DFT results

DFT-r2SCAN run on Ti₅MnSe₁₀ [P1̄] finished: B0 = 44 GPa
DFT-r2SCAN run on IrRhScSi₂ [I4̄m2], neutral iridium vacancy, in the iridium-rich limit finished: unrelaxed E_form = 2.95 eV, ΔM_tot = 0.0 μB
r²SCAN+rVV10 run on Au(100) on BaO(100) (remark: this method failed a lab check: work of separation) finished: work per unit area to separate the interface into two free surfaces = 0.754 J/m²
DFT-HSE06 run on quartz (SiO₂) [P3₂21], gallium–hydrogen defect pair (Ga_Si–Hᵢ) finished: pairing energy for Ga_Si⁰ + Hᵢ⁺¹ ⇌ (Ga_Si-Hᵢ)⁺¹ (positive = bound) = 0.72 eV, pairing energy for Ga_Si⁻¹ + Hᵢ⁺¹ ⇌ (Ga_Si-Hᵢ)⁰ (positive = bound) = 1.89 eV, pairing energy for Ga_Si⁻¹ + Hᵢ⁻¹ ⇌ (Ga_Si-Hᵢ)⁻² (positive = bound) = -0.94 eV
DFT-r2SCAN run on MnP-type FeAs [Pnma] (remark: may be too low, without LO-TO splitting) finished: phonon cutoff frequency = 321 1/cm
r²SCAN+rVV10 run on ZnNiBa [P4/nmm] finished: cell volume per atom = 26 Å3/atom
DFT-HSE06 run on VTi₂O₅ [Cmcm] finished: largest magnitude of the magnetisation integrated over one V-centred atomic sphere = 1.77 μB, largest magnitude of the magnetisation integrated over one Ti-centred atomic sphere = 0.25 μB
DFT-r2SCAN run on Hg₂AuAg₃O₈ [P1̄], [100] axis strained by +2%, remaining dimensions unchanged finished: electron effective mass m* = 2.75 m_e
DFT-r2SCAN run on AlNb₃ [P4₂/n], (310) surface plane finished: work function φ = 4.0 eV
r²SCAN+U run on MnB₄O₇ [Cmcm] finished: shear elastic modulus = 125 GPa, Young's modulus E = 315 GPa, Poisson's ratio ν = 0.26, ρ_calc = 3.71 g/cm^3, bulk modulus (K) = 221 GPa, elastic anisotropy (universal index) = 0.14
DFT-r2SCAN run on Na2CeWN4 [Pmn21] finished: computed smallest direct gap = 1.33 eV, bandgap calculated with spin–orbit coupling (SOC) = 1.18 eV
DFT-HSE06 run on TaZn₂N₃ [Cmc2₁] finished: computed smallest direct gap = 3.57 eV, bandgap calculated with spin–orbit coupling (SOC) = 3.48 eV, computed minimum direct band gap with spin-orbit coupling = 3.55 eV; vs experimental value: TaZn2N3 (alloy, P63mc): band gap 2.4 eV (film, UV-Vis absorption)
r²SCAN+rVV10 run on BiLa₃N [Pm3̄m] finished: Vzz(La) = -31.2 ×10²¹ V/m², (Vxx − Vyy)/Vzz at the La site = 0.00, unsigned quadrupole coupling constant (QCC) of La = 155 MHz, highest zero-field quadrupole resonance frequency of the La nuclei = 33.3 MHz, Vzz(Bi) = 0.00 ×10²¹ V/m², Vzz(N) = 0.00 ×10²¹ V/m²
r²SCAN+rVV10 run on Bi₂GaLiRb₂ [Ibam] finished: band center ε_6s − E_VBM of occupied Bi states = -10.37 eV, Bi 6p orbital occupancy per atom = 4.1, band center ε_6p − E_VBM of occupied Bi states = -1.60 eV
DFT-r2SCAN run on In₃AuBa₂ [Cm] finished: elastic constant C44 = 22.9 GPa, elastic constant C55 = 11.3 GPa, elastic constant C66 = 20.5 GPa, elastic constant C15 = -0.5 GPa, elastic constant C25 = 2.6 GPa, elastic constant C35 = -5.0 GPa
DFT-r2SCAN run on ScNbAl4 [F-43m] finished: heat of formation = -0.5 eV/atom
DFT-r2SCAN run on Nb₃ZrCa₄N₈ [R3̄m] finished: reflectivity (450 nm) = 31 %, reflectivity (550 nm) = 26 %, reflectivity (633 nm) = 15 %, reflectivity (650 nm) = 13 %
DFT (LDA) run on cinnabar-type HgSe [P3₂21], +3% (112̄0) biaxial strain finished: lowest zone-center optical phonon frequency (negative if imaginary) = 22.64 1/cm
DFT-r2SCAN run on PdIr₂ScB [P4/mmm] finished: shear elastic modulus = 89.5 GPa, Young's modulus E = 237 GPa, Poisson's ratio ν = 0.32, ρ_calc = 12.8 g/cm^3, bulk modulus (K) = 223 GPa, elastic anisotropy (universal index) = 1.3
r²SCAN+U run on Ni2Sc2O7 [Fd-3m], at 600 K finished: frequency at which the normalised accumulated lattice thermal conductivity reaches 50% = 87 1/cm, frequency at which the normalised accumulated lattice thermal conductivity reaches 90% = 340 1/cm
r²SCAN+U shifted to the HSE06 gap run on Co₃CrP₄O₁₆ [Pm] finished: n∞ = 1.98, high-frequency dielectric constant ε∞ = 3.91, index of refraction at 589 nm = 2.13, static electronic birefringence = 0.274, double refraction for 589 nm light = 0.402, energy at which direct absorption first reaches 1 per micrometre = 2.47 eV
r²SCAN+SOC run on In₈IrCu₃ [Pm3̄m], at 4.5 GPa finished: cell volume per atom = 20 Å3/atom
r²SCAN+rVV10 with HSE06 band edges run on TaSi₂(101̄0)/RuTe₂(110) interface (remark: this method failed a lab check: a barrier's change between two metals on one substrate) finished: φBn = -0.15 eV, φBp = 0.85 eV
HSE06 + SOC run on SnSr₃Te₄ [P4/mmm] finished: intrinsic σ/τ along the a axis at 600 K = 0.00052 ×10¹⁸ per Ω m s, intrinsic σ/τ along the a axis at 900 K = 0.026 ×10¹⁸ per Ω m s
DFT-r2SCAN run on Ag₃HfSc₄ [P4/mmm] finished: width of the hyperbolic region = 0.00 eV, average interband ε₂ between 800 and 2500 nm = 31
DFT-r2SCAN run on Y₄LaS₆ [Cmcm] finished: L* value = 48, a* = 30, b* = 12, CIELAB chroma C* = 33
DFT-r2SCAN run on Zn₂AuMg [Cmcm] finished: σ_abs/V for a small spherical nanoparticle in water at λ = 400–700 nm = 13 μm²/μm³, σ_abs/V for a small spherical nanoparticle in water at λ = 700–1350 nm = 2.3 μm²/μm³
DFT-HSE06 run on BiSnCaBa [Pmmm] finished: D(E) averaged from about 0.4 eV below to about 0.4 eV above EF = 0.431 states/eV per atom, highest phonon frequency at q = 0 for the cell used in the calculation = 148.8 1/cm
vdW-DF3-opt1 run on ZrHf₂CN₂ [I4mm] finished: heat of formation = -1.8 eV/atom
DFT-r2SCAN run on Na₂KPO₃S [Cm] finished: electron effective mass m* = 0.43 m_e
DFT-HSE06 run on ZnAgCsS₂ [Cmme] finished: computed E_gap = 3.3 eV; vs experimental value: band gap 2.12 eV (UV-vis diffuse reflectance)
DFT-r2SCAN run on CaMg14Sb [Amm2] finished: mean atoms-in-molecules (AIM) charge on Ca = 1.18 e, mean atoms-in-molecules (AIM) charge on Mg = 0.15 e, mean atoms-in-molecules (AIM) charge on Sb = -2.46 e